Simulation summary

| compound | space group | system | functional | remark | result | experiment |
|---|---|---|---|---|---|---|
| magnesium fluorosilicate | R-3 | - | r²SCAN | - | second-order elastic constant C15 -8.4 GPa | - |
| C₄H₁₀N₂O₁₀Zn | C2/c | - | r2SCAN+rVV10 | - | highest phonon frequency ω_max 3395 cm-1; frequency of the highest longitudinal optical (LO) mode at the Γ point 3395 cm-1; arithmetic mean of the phonon frequencies 1026 cm-1; Debye temperature ΘD based on the mean phonon frequency ⟨ω⟩ 1968 K; largest gap in the phonon spectrum 1499 cm-1; zero-point energy correction 190.7 meV atom⁻¹ | - |
| MoNbLi₂O₆ | R3 | - | r²SCAN | - | calculated band gap Eg 0.00 eV | - |
| Pb₂MnAlO₈B₂ | P2₁/c | - | r2SCAN+U | - | ΔEf -2.37 eV atom⁻¹ | - |
| Ru₂MgGe | Cmcm | - | HSE06 | - | calculated band gap Eg 0.00 eV | - |
| Cs2MgSn | Cmcm | - | r²SCAN | - | shear modulus 5 GPa; E-modulus 13 GPa | - |
| TaLuRa₂O₆ | Fm-3m | - | r²SCAN | - | zz component of the Ra electric-field-gradient tensor in its principal axis system 0.00 ×10²¹ V/m²; zz component of the Lu electric-field-gradient tensor in its principal axis system 0.00 ×10²¹ V/m²; zz component of the Ta electric-field-gradient tensor in its principal axis system 0.00 ×10²¹ V/m²; zz component of the O electric-field-gradient tensor in its principal axis system 0.54 ×10²¹ V/m²; O-site field-gradient asymmetry parameter 0.00; magnitude of CQ(O) 0.334 MHz | - |
| NiCu₂F₈ | C2 | - | r2SCAN+U | - | calculated lowest direct bandgap 0.66 eV | - |
| CsCO₂N₅ | C2/c | - | r²SCAN | - | B/G 2.39; vl 2.86 km s⁻¹; transverse sound velocity 1.48 km s⁻¹; average sound speed v_avg 1.66 km s⁻¹; ΘD 197 K; minimal lattice thermal conductivity (k_min) 0.52 W/mK | - |
| IGZO | P2/m | (N_O–Si_Ga) defect complex, an ordered alloy | PBE0 | - | binding energy of the complex for N_O⁰ + Si_Ga⁺ → (N_O-Si_Ga)⁺ (positive if bound) 0.02 eV; binding energy of the complex for N_O⁻ + Si_Ga⁺ → (N_O-Si_Ga)⁰ (positive if bound) 0.64 eV | - |
| Cu2ZnGe5P8 | C2 | - | r2SCAN+rVV10 | - | ΔEf -0.17 eV atom⁻¹ | - |
| In5AlP4Sb2 | Cm | +0.5% uniaxial strain along [010] | r²SCAN | - | ΔE vs. the undeformed cell 0.175 meV atom⁻¹; σ (uniaxial, tension positive) 0.405 GPa | - |
| HgCd₃S₃Te | Cm | - | SOGGA11 | - | cell volume per atom 30.5 A^3/atom | - |
| BaMo₄O₁₆P₂ | I-42m | Moᵢ center | r2SCAN with HSE06 band edges | further charges may be stable | number of unpaired spins in charge state -2 2 | - |
| ZnAuTa | P4/nmm | - | r²SCAN | - | resistivity–mean free path product along the worst axis 20.2 ×10⁻¹⁶ Ω m² | - |
| L21 SnNbNi₂ | - | - | LDA | - | lattice parameter a 6.064 angstrom | a = 6.157 Å (experimental value quoted from Waki et al.) |
| Cs2Pr2ThTe6 | C2/m | - | r2SCAN+rVV10 | - | cell volume per atom 44.7 A^3/atom | - |
| MoNa₂CsF₆ | P2₁/c | - | r2SCAN+U | - | ΔE_hull 59 meV atom⁻¹; density ρ 3.81 g/cm³ | - |
| BiDySrBaO₆ | F-43m | - | HSE06 | 4f levels left out | calculated lowest direct bandgap 3.85 eV; calculated band gap with SOC 3.87 eV | - |
| hexagonal mercury(II) oxide | - | +1.5% biaxial strain in the (10-10) plane | r2SCAN-L | - | electron band mass 1.71 m_e | - |
| IrSb | P6₃/mmc | - | RPA@r2SCAN | - | ΔEf -0.24 eV atom⁻¹ | - |
| Zn₃Cu₂Hf₃ | P-62m | - | r²SCAN | - | resistivity–mean free path product along the worst axis 28.5 ×10⁻¹⁶ Ω m² | - |
| Na4TiSe4 | C2/c | - | r2SCAN+rVV10 | - | ΔE_hull 0.0 meV atom⁻¹; cohesive energy (E_coh) 3.58 eV atom⁻¹; density ρ 3.39 g/cm³ | - |
| Mg₄NCl₅ | C2/m | - | r2SCAN+rVV10 | - | calculated lowest direct bandgap 4.25 eV | - |
| HfCoSi | Pnma | - | r²SCAN | - | net magnetization 0.22 T; DOS spin polarization at EF 16 % | - |
| Cs3Er(AsO4)2 | P-3m1 | - | r²SCAN | - | closest As–O contact distance 1.67 angstrom; closest Er–O contact distance 2.22 angstrom; closest Cs–O contact distance 2.89 angstrom | - |
| ZnCo2O4 | Fd-3m | - | r2SCAN+U | - | ΔEf -1.44 eV atom⁻¹ | - |
| AuCu₃Ni₂Pt₆Co₄ | P1 | - | PBEsol | - | mean Au–neighbor distance (12 nearest neighbors) 2.718 angstrom | - |
| Au₂Y₃ | Cmmm | on the lattice of Y3Cu2 | r²SCAN | - | calculated band gap Eg 0.00 eV | - |
| GeMoO₄ | P-1 | - | r²SCAN | - | cell volume per atom 10.1 A^3/atom | - |
| CoSr₄O₆(11-20) slab | R-3c | terminated by 2 Sr over 2 O | r2SCAN+U | - | depth of empty surface states below the conduction band minimum 0.14 eV; azimuthally averaged tensile surface stress 0.5 N/m | - |
| epsilon-iron monosilicide | P2₁3 | -1.5% uniaxial strain along [110] | r²SCAN | - | ΔE vs. the undeformed cell 3.277 meV atom⁻¹; σ (uniaxial, tension positive) -6.541 GPa | - |